DFT results

Crystal; Space group; System; Functional; Remark; Result; experiment
In₂Sc₃Y₃N₈; No. 6; Hg_In (site 1 of 2), sublattice concentration 1/4; PBEsol; doubtful; "net magnetic moment of the simulation cell (spin only) 0.497 μB; maximum site-projected spin moment 0.056 μB"; -
Zn₈Rh₄Sr; No. 139; -; r2SCAN; -; "imaginary part of the interband dielectric function at 0.5 eV 59; imaginary part of the interband dielectric function at 0.75 eV 37; imaginary part of the interband dielectric function at 1 eV 27; imaginary part of the interband dielectric function at 1.25 eV 19; imaginary part of the interband dielectric function at 1.5 eV 14; imaginary part of the interband dielectric function at 2 eV 11"; -
Cs2SiF6; Fm-3m; -; r2SCAN; -; "lowest q = 0 optical phonon frequency ν_opt (minus sign if imaginary) 65.84 cm-1; direction-averaged optical dielectric constant 1.967; polarization-averaged long-wavelength refractive index 1.403; linear birefringence (e-ray index minus o-ray index) 0.000"; refractive index 1.3847 (at 589 nm)
Ru₂EuP₂; No. 139; -; r2SCAN; -; "average partial charge on europium by Bader partitioning 1.42 e; average partial charge on ruthenium by Bader partitioning -0.18 e; average partial charge on phosphorus by Bader partitioning -0.53 e"; -
In₆Ge₂IrO₈; No. 225; -; r2SCAN; -; bulk modulus B 123 GPa; -
YPdTeO6; P-31c; -; r2SCAN; -; maximum local spin magnetic moment μ_spin within a sphere 0.57 μB; -
NaLi₂MnCO₇P; No. 2; -; r2SCAN+U; -; "mh* (14° from b) 11 m_0; hole effective mass at 12° from the normal to the ab plane 13 m_0"; -
InLaSrO₄; No. 29; V_La; r2SCAN with HSE06 band edges; -; "E_ZPL (electron capture, initial charge -2) 3.00 eV; structural relaxation energy after a defect of charge -2 captures an electron 1.19 eV; mean energy of the phonons coupled to electron capture by a center of charge -2 47 meV; lower bound on the HR factor for electron capture at charge -2 25.4; classical CC-diagram barrier to nonradiative electron trapping by a defect of charge -2 0.69 eV; free-to-bound emission peak (radiative electron capture, initial q = -2) 1.81 eV"; -
Sc2ZrZn3; P-3m1; -; r2SCAN; metallic, and in good metals electrons carry most of the heat; "K/μ 1.91; speed of sound (longitudinal) 5.21 km/s; S-wave velocity VS 2.89 km/s; mean sound speed 3.22 km/s; ΘD 363 K; glass limit of κ_lat 0.88 W/m·K"; -
ordered Rb₀.₅Cs₀.₂₅K₀.₂₅AgSe; No. 12; in the unit cell of Rb₂CsKAg₄Te₄; HSE06; -; lowest q = 0 optical phonon frequency ν_opt (minus sign if imaginary) 28.06 cm-1; -
ZnLa₄Ca; No. 123; -; r2SCAN; -; N(EF) 1.11 per eV per atom; -
Ca2Pd3Si; R-3m; -; r2SCAN; -; "shear modulus G 40.2 GPa; Young's modulus (Y) 107 GPa; Poisson coefficient 0.33; crystallographic density Dx 6.51 g/cc; hydrostatic bulk modulus 104 GPa; elastic anisotropy index Aᵁ 0.90"; -
AlZnPdIr; No. 99; -; r2SCAN; -; "hyperbolic bandwidth 0.00 eV; avg. Im ε_inter for λ from 800 to 2500 nm 18"; -
BaAg2BiF8; Pmn21; -; r2SCAN; -; ΔHf -2.41 eV atom⁻¹; -
amorphous Si0.6Sn0.4O2 on GaN; -; -; dielectric-dependent PBE0; a learned potential made the glass; calculated dielectric film band gap (Eg) 6.059 eV; -
Tl₂GeSe₃; No. 2; +1.5% (001) biaxial strain; r2SCAN; -; "unit-cell parameter a 7.106 Å; b lattice parameter 7.175 Å; c 8.741 Å; crystallographic density Dx 6.399 g/cc; average nearest-neighbor distance ⟨dNN⟩ 2.610 Å; shortest Ge–neighbor distance in the first coordination shell 2.318 Å"; "Tl2GeSe3 (P-1): a = 6.925, b = 6.934, c = 8.771 Å (X-ray diffraction, on the paper's own axes); unstrained Tl2GeSe3 (triclinic, P-1): density 6.81 g/cm³ (X-ray density)"
FrAs₄O₆At; No. 191; -; r2SCAN+rVV10; -; "conduction-band density-of-states effective mass 0.43 m_0; effective density of states for electrons at T = 300 K 7e+18 cm⁻³; energy of the next conduction band above the lowest one 0.24 eV; valence-band hole effective mass 0.90 m_0; hole DOS effective mass 3.9 m_0; effective density of states for holes at T = 300 K 2e+20 cm⁻³"; -
CuPtRhSc; No. 216; -; r2SCAN; -; "reflectance trough wavelength 410 nm; reflectance at the dip minimum 44 %"; -
SnYCa₂O; No. 123; -; r2SCAN; -; ΔHf -1.68 eV atom⁻¹; -
Ru₃VSc₂; No. 65; -; r2SCAN; -; "average Bader volume per Sc atom 9.7 Å³; average Bader volume per V atom 10.0 Å³; average Bader volume per Ru atom 20.7 Å³"; -
NiTi₆Te₂; No. 189; -; r2SCAN; -; "optical absorption per unit volume of a small spherical particle in water between 400 and 700 nm 13 μm²/μm³; optical absorption per unit volume of a small spherical particle in water between 700 and 1350 nm 4.5 μm²/μm³"; -
Ag₃Sc; No. 59; -; r2SCAN; -; "temperature coefficient of resistivity at 300 K 0.35 % per K; electrical resistivity at 77 K 2.2 micro-ohm cm; resistivity of a 8 nm nanowire along the most favorable of the three axes at 300 K 23 micro-ohm cm; current-weighted electron mean free path at 300 K 12 nm; τ_Drude (300 K) 19 fs; Wiedemann–Franz estimate of κe at T = 300 K 59 W/m·K"; -
PbLiCsCl₆; No. 149; -; r2SCAN+rVV10; -; "energy above the convex hull 66 meV/atom; cohesive energy per atom 3.00 eV atom⁻¹; crystallographic density Dx 3.20 g/cc; formation energy with SOC -1.493 eV atom⁻¹"; -
Ni₂CaSi₂; No. 139; -; r2SCAN; -; "average Bader volume per Ca atom 12.4 Å³; average Bader volume per Ni atom 14.7 Å³; average Bader volume per Si atom 16.9 Å³"; -